Compound	Symmetry	Case	Theory	Remark	Volume [Å³/atom]	measured
Cu3YSr2O6	P4/mmm, no. 123	-	r²SCAN+U	-	13.8	-
AgLu3O6	P-1, no. 2	-	HSE06	-	12.9	-
In4Sr7Ba3	C2/m, no. 12	-	r2SCAN	-	44.2	-
InAlCu2Nb8	P422, no. 89	-	PBEsol	-	16.9	-
RhRu3	Pm-3m, no. 221	-	r2SCAN	-	13.6	-
PtYB	Pbca, no. 61	-	r2SCAN	-	17.8	-
RhNiCoV	Pmmm, no. 47	-	r2SCAN	-	11.9	-
Lu2OS2	P21/c, no. 14	pressurized to 5 GPa	r2SCAN	-	17.4	-
emplectite CuBiS2	-	-	r²SCAN+rVV10	-	21.6	volume 21.81 Å³/atom (diffraction)
ZrSc4C4	I4/m, no. 87	-	PBEsol	-	14.0	-
RuMg2H6	Fm-3m, no. 225	pressurized to 12 GPa	MS2	-	7.1	-
Pd4AuIn	C2/m	at 9 GPa	r2SCAN	-	15.3	-
CrK3Rb3Cl8	C2/m, no. 12	-	r²SCAN+U+rVV10	-	33.0	-
InPt2Pu2	P4/mbm, no. 127	-	HSE06	not the ground state	23.2	-
NbSrNO2	I4cm, no. 108	-	HSE06	-	13.4	-
Zn6TaTi2	P6/mmm, no. 191	-	r2SCAN	-	15.0	-